DFT results

GeSSe (space group P3m1), -0.5% uniaxial strain along [0001]; PBE+D3(BJ); volume 20.7 Å³/atom
Ag2BeO2 (space group Ibam); r2SCAN meta-GGA; volume 15.0 Å³/atom
MoSi2-type Hf2Cu; DFT (PBEsol); volume 18.1 Å³/atom [observed: volume = 18.64 Å³/atom (diffraction)]
Gd3O4I (space group I-4m2); r2SCAN meta-GGA; volume 20.1 Å³/atom
NaCu6As3 (space group P31m); r2SCAN meta-GGA; volume 17.6 Å³/atom
Ra2MgF6 (space group I4/mmm); r²SCAN0; volume 15.5 Å³/atom
B2 RuAl (space group Pm-3m), -0.75% biaxial strain in the (111) plane; DFT (PBEsol); volume 13.0 Å³/atom [observed: unstrained RuAl (Pm-3m): volume = 13.39 Å³/atom (diffraction)]
HfSnS4 (space group Cmmm), at 1.5 GPa; PET-MAD-S 1.6 (machine-learned potential); volume 22.4 Å³/atom
In2PAs (space group I-42d); GFN1-xTB (tight binding); volume 27.2 Å³/atom
K2Zr2Sn2O7 (space group P-3); r2SCAN meta-GGA; volume 20.6 Å³/atom
orthorhombic OsB2; MACE-MPA-0 (machine-learned potential); volume 9.0 Å³/atom [observed: volume = 9.14 Å³/atom (diffraction)]
CdHgS2 (space group P3m1); DFT (PBE); volume 26.5 Å³/atom